Simulation summary

Formula & Symmetry & experiment & Functional & Volume [Å³ per atom] \\
\hline
Ti-Ag compound TiAg & Pm3̄m & TiAg (P4/mmm): volume 17.17 Å³/atom (diffraction) & HSE06 & 18 \\
La-Sc-Al compound La₃ScAl₈ & P3m1 & - & r²SCAN & 21 \\
indium aluminum oxide (InAlO) & P1 & - & r²SCAN & 16 \\
barium gold niobium sulfide (BaAu₂NbS₄) & P1 & - & r²SCAN & 24 \\